## tetragonal MnFe₃Pt₁₂ (P4/mmm)
DFT (r2SCAN) results
calculated band gap with spin-orbit coupling: 0.00 eV

## hexagonal diamond Sn
hybrid DFT (HSE06) results
calculated band gap with spin-orbit coupling: 0.00 eV
expt.: Sn (Fd-3m): band gap 0 eV (at an unstated temperature)

## NbW (Cmmm)
DFT (r2SCAN) results
calculated band gap with spin-orbit coupling: 0.00 eV

## In₂Si₀.₂Ge₁.₈O₇ (C2/m), random alloy
hybrid DFT (HSE06) results
calculated band gap with spin-orbit coupling: 3.93 eV
calculated least direct gap: 3.96 eV
calculated gap bowing: 0.25 eV

## Ba6PtSb2 (P-62m)
r²SCAN+rVV10 results
calculated band gap with spin-orbit coupling: 0.00 eV

## Li3Ba2GaBi4 (P-4m2)
r²SCAN+rVV10 results
calculated band gap with spin-orbit coupling: 0.00 eV

## monoclinic Pt₃As₂ (C2/c)
hybrid DFT (HSE06) results
calculated band gap with spin-orbit coupling: 0.00 eV

## Au6SnSb (I4/mmm)
DFT (r2SCAN) results
calculated band gap with spin-orbit coupling: 0.00 eV

## Y1.8Sc0.2Si2O7 (C2/m), random alloy
hybrid DFT (HSE06) results
calculated band gap with spin-orbit coupling: 6.61 eV
calculated gap bowing: 0.06 eV

## cubic Sc₆Sn₂C (Fm-3m)
DFT (r2SCAN) results
calculated band gap with spin-orbit coupling: 0.00 eV

## YAsTe (P4/nmm)
hybrid DFT (HSE06) results
calculated band gap with spin-orbit coupling: 0.00 eV

## tetragonal AgBi₇O₈Cl₈ (P4mm)
HSE06+D3 results
calculated band gap with spin-orbit coupling: 1.87 eV
density: 7.66 g/cm³
energy above competing phases: 92 meV/atom

## hexagonal Y₆AuBi₂ (P-62m)
r²SCAN+rVV10 results
calculated band gap with spin-orbit coupling: 0.00 eV

## triclinic Ca₄IrIn (P-1)
DFT (r2SCAN) results
calculated band gap with spin-orbit coupling: 0.00 eV

## tetragonal NiIr (P4/nmm)
DFT (r2SCAN) results
calculated band gap with spin-orbit coupling: 0.00 eV

## orthorhombic Y₅ZrIr₆ (Cmmm)
DFT (r2SCAN) results
calculated band gap with spin-orbit coupling: 0.00 eV

## hexagonal LaAgSb (P6₃/mmc)
r²SCAN+rVV10 results
calculated band gap with spin-orbit coupling: 0.00 eV

## tetragonal AgInSiTe₄ (I-4), temperature: 900, carriers: electrons, doping: 19
r²SCAN's bands with HSE06's correction to the gap (with spin-orbit coupling) results
calculated band gap with spin-orbit coupling: 1.65 eV

## MnPt5 (C2/m)
DFT (r2SCAN) results
calculated band gap with spin-orbit coupling: 0.00 eV

## orthorhombic Zr₃SnP (Cmcm)
DFT (r2SCAN) results
calculated band gap with spin-orbit coupling: 0.00 eV

## Zr6SiBi2 (P-62m)
DFT (r2SCAN) results
calculated band gap with spin-orbit coupling: 0.00 eV

## ScHf4P5 (R-3m)
DFT (r2SCAN) results
calculated band gap with spin-orbit coupling: 0.00 eV

## monoclinic LaPdAuSn₂ (P2₁/m)
DFT (r2SCAN) results
calculated band gap with spin-orbit coupling: 0.00 eV

## monoclinic La₃SnTe₂ (C2/c)
hybrid DFT (HSE06) results
calculated band gap with spin-orbit coupling: 0.00 eV